Computed values

KPbCo2Br8 (space group R-3) by r2SCAN meta-GGA → ⟨μ_spin(Co)⟩ including induced moments 3.5 Bohr magnetons
manganese aluminum silicide (MnAlSi) (space group P4/nmm) by HSE06 hybrid DFT → electron Fermi-surface complexity factor calculated with the HSE06 hybrid functional 7.1, HSE06 electron effective mass along the lightest direction 1.30 mₑ, m_e* (HSE06, heaviest direction) 1.65 mₑ, minimum vertical separation between the two lowest conduction bands near the CBM (HSE06) 0.64 eV, assured electron Fermi-surface complexity factor N_v*K* at the HSE06 level 5.7, assured m*_DOS,e (HSE06) 4.45 mₑ
sodium lanthanum iodide (NaLaI4) (space group P2/m) by r2SCAN+rVV10 → conduction-band effective mass 2.30 mₑ
Zn3GaAl (space group C2/m) by r2SCAN meta-GGA → partial DOS of Zn 3d states at E_F per eV and Zn atom 0.008, partial DOS of Ga 4s states at E_F per eV and Ga atom 0.075, partial DOS of Ga 4p states at E_F per eV and Ga atom 0.36, partial DOS of Al 3p states at E_F per eV and Al atom 0.25
amorphous Si30.2Y3.7O66 by a learned potential → density 2.467 g/cm^3, number of atoms per unit volume 66.407 atoms/nm³, mean cation coordination number 4.209
mercury nickel oxide (HgNiO2) (space group R-3m) by r2SCAN meta-GGA → calculated smallest direct gap 0.82 eV
O4SiZr (space group I41/amd) by r2SCAN meta-GGA → polycrystalline shear modulus G 106 GPa, orientation-averaged Young's modulus 276 GPa, ν_iso 0.297, second-order elastic constant C11 417 GPa, second-order elastic constant C12 66.3 GPa, second-order elastic constant C13 154 GPa; vs expt.: shear modulus 108.92 GPa (zircon, single crystal, 298 K, Hill average from single-crystal elastic constants, ultrasonic pulse), Young's modulus 195 GPa (zircon, 298 K), Poisson's ratio 0.25 (zircon, 298 K), C11 423.7 GPa (zircon, single crystal), C12 70.3 GPa (zircon, single crystal, set iii of three), C13 149.5 GPa (ultrasonic pulse superposition and phase comparison)
4H-SiC (space group P63mc), N on C's site next to Sc on Si's site by r2SCAN meta-GGA (remark: at or just beyond a band edge in HSE06) → (+/0) level relative to the valence band maximum -0.23 eV
Sr2Ag5Sn3 intermetallic (space group Ibam), 119Sn Mössbauer parameters by r2SCAN meta-GGA → average isomer shift relative to CaSnO3 or SnO2 1.94 mm/s
Ba2SrBi2 (space group Cmc21) by r2SCAN+rVV10 → average on-site IFC (Ba) 42 N/m, average on-site IFC (Sr) 70 N/m, average on-site IFC (Bi) 57 N/m
HHgS (space group P21/c) by r2SCAN+rVV10 → conduction-band effective mass 0.51 mₑ
titanium tantalum nitride (Ti2Ta4N3) (space group Cm) by DFT-LDA (remark: doubtful: it includes the strain energy of another functional's geometry) → formation energy -1.5 eV per atom
indium tin oxide (In2SnO5) (space group Cmcm) by r2SCAN+rVV10 → conduction-band effective mass 0.23 mₑ
Nb5MnRu6 intermetallic (space group Immm) by r2SCAN meta-GGA → N(E_F) 0.59 per eV per atom
TiNbRu3Al intermetallic (space group Amm2) by DFT (PBEsol) → frequency of the lowest Γ-point optical mode (negative values denote imaginary frequencies) 133.1 1/cm, electron-phonon coupling constant λ 0.143, conduction-electron mean free path at 300 K 26.60 nm
Sc6Ru7Ga16 (space group Fm-3m), 99Ru Mössbauer spectrum by r2SCAN meta-GGA → ⟨δ⟩ relative to Ru metal -0.35 mm/s
half-Heusler GePtTi, biaxial ε_∥ = +0.8%, (001) plane by mBEEF → cell volume per atom 17 Å3/atom
CuZn (110) on zinc gallate (001) by r2SCAN+rVV10 (remark: this method failed a lab check: a work of adhesion's change between two substrates) → interfacial work of separation 1.05 J m-2, min(W_sep, 2γ_metal) 1.05 J m-2, θ_c 111 °
F2NiS6 (space group C2/m), substitutional Co on the Ni site (CoNi), substitution level 1/4 by HISS (remark: not the ground state) → calculated largest energy gap near the Fermi level 2.797 eV, calculated E_gap (HOMO-LUMO) 2.797 eV, total spin moment m_s of the cell 9 Bohr magnetons, max. atomic spin moment m_s 2.754 Bohr magnetons
MgHfO3 (space group R3c), electrons by HSE06 + SOC → maximum PF/τ at 300 K 32 ×10¹⁰ W/(m K² s), maximum PF/τ at 600 K 53 ×10¹⁰ W/(m K² s), maximum PF/τ at 900 K 63 ×10¹⁰ W/(m K² s)
Br3Ca2F (space group Pn-3m) by r2SCAN meta-GGA → formation energy -2.6 eV per atom
lanthanum copper arsenide (LaCuAs2) (space group Fmm2) by r2SCAN meta-GGA → cell volume per atom 21 Å3/atom
scandium palladium carbide (Sc4PdC2) (space group Cmcm) by r2SCAN meta-GGA → cell volume per atom 16 Å3/atom
ScPtAl2 intermetallic (space group Cmcm) by r2SCAN meta-GGA → EFG V_zz (Sc) -4.22 ×10²¹ V/m², (V_xx − V_yy)/V_zz at the Sc site 0.81, absolute value of the nuclear quadrupole coupling constant of scandium 22.4 MHz, highest-frequency Sc NQR line 4.47 MHz, EFG V_zz (Al) 1.50 ×10²¹ V/m², (V_xx − V_yy)/V_zz at the Al site 0.13